First-principles data

PET-OMat-S (machine-learned potential) predicts that PbCdSn2SeS3 (Cm) has a volume of 25.8 Å³ per atom.

r²SCAN+rVV10 gives HfSbY (P4/nmm, tetragonal) a volume of 24.7 Å³ per atom.

PBEsol predicts that C15 Co2Ti has a volume of 11.7 Å³ per atom. In experiments on it, the volume is 12.55 Å³/atom (diffraction).

PET-OMAD-S (machine-learned potential) predicts that Ti2CuAl (Pmmm) has a volume of 14.7 Å³ per atom.

HSE06 gives CsNbO3 (R3m) a volume of 15.4 Å³ per atom. As measured, CsNbO3 (P21/c) has a volume of 18.67 Å³/atom (diffraction).

LDA predicts that Ga3In3NPSb4 (Pmm2, orthorhombic) has a volume of 25.9 Å³ per atom.

PBEsol gives Cu3Ta2Ti2 (P3m1, trigonal) a volume of 14.4 Å³ per atom.

r2SCAN gives Ag2F7Ti (C2/c, monoclinic) a volume of 12.8 Å³ per atom.

r2SCAN predicts that tetragonal LaO4V has a volume of 15.2 Å³ per atom. As measured, LaO4V (P21/c) has a volume of 13.90 Å³/atom (293 K, diffraction).

r²SCAN+rVV10 predicts that F2NpO6P2 (C2/m, monoclinic) has a volume of 13.7 Å³ per atom.

r2SCAN predicts that BaGa5Ti3 (P6/mmm, hexagonal) has a volume of 20.9 Å³ per atom.

PBEsol predicts that C4Fe2LaY (P1, triclinic) (1/1 superlattice) (remark: doubtful) has a volume of 12.5 Å³ per atom.

WC predicts that Al2As2Cs2S (C2/m, monoclinic) (under an applied pressure of 4 GPa) has a volume of 25.9 Å³ per atom.

r2SCAN gives K3Gd(PO4)2 (P21/m) a volume of 14.0 Å³ per atom. In the lab, K3Gd(PO4)2 (P21/m) shows a volume of 14.06 Å³/atom (293 K, diffraction).

r2SCAN gives Ag4YZr (P4/mmm, tetragonal) a volume of 20.0 Å³ per atom.

r2SCAN predicts that GaPt3Sc4 (R-3m, rhombohedral) has a volume of 18.0 Å³ per atom.

r2SCAN predicts that Al2MnNi2Pt2Ti (P-4m2, tetragonal) has a volume of 13.7 Å³ per atom.

r²SCAN+rVV10 predicts that SiO2 (C2/m) has a volume of 13.8 Å³ per atom. Measurements on SiO2 (P3221) find a volume of 12.55 Å³/atom (diffraction).

HSE06 gives PbBe7S5Se3 (P3m1) a volume of 17.1 Å³ per atom.

rev-vdW-DF2 gives ScTe3 (Cmcm, orthorhombic) a volume of 28.0 Å³ per atom.

r²SCAN+rVV10 predicts that Cs3NaNp2S6 (C2/m) has a volume of 29.4 Å³ per atom.

r²SCAN+SOC predicts that TaW4 (R-3m) (+1% biaxial strain in the (11-20) plane) has a volume of 16.4 Å³ per atom.

r2SCAN gives HoO6Sr2Ta (Fm-3m, cubic) a volume of 14.4 Å³ per atom.

r2SCAN gives In2NbSe6Ta2 (R32, rhombohedral) a volume of 24.7 Å³ per atom.